Computed values

- NaBaHgBi (F4̄3m, cubic): DFT-HSE06 theoretical direct gap E_g,dir 1.076 eV
- Ba₂LaBiO₆ (C2/m, monoclinic): evGW0@r2SCAN theoretical direct gap E_g,dir 4.156 eV; vs measured: optical gap 1.77 eV (monoclinic double perovskite, powder, diffuse reflectance)
- MgZn2O3 (I4/mmm): r2SCAN-L theoretical direct gap E_g,dir 2.934 eV; vs measured: MgZn2O3 (alloy, P63mc): band gap 3.99 eV (film, optical transmission)
- ZnLa₂SiO₆ (R3̄, rhombohedral): LAK theoretical direct gap E_g,dir 5.026 eV
- Sn2O3H2 (R-3): rev-vdW-DF2 (remark: doubtful: two programs disagree under rev-vdW-DF2) theoretical direct gap E_g,dir 1.079 eV
- ThNBr (P4/nmm, tetragonal), -1.5% isotropic strain within the (001) plane: DFT (LDA) (remark: doubtful: it relaxed to a cell whose proportions differ from the given one's by over 8%) theoretical direct gap E_g,dir 2.293 eV
- ordered Hf₀.₅Ti₀.₅O₂ (Cmmm, orthorhombic), with the lattice vectors of HfGeO₄: DD-RSH-CAM theoretical direct gap E_g,dir 5.033 eV
- GaBiTe (Pnma, orthorhombic): DFT-PBEsol theoretical direct gap E_g,dir 0.363 eV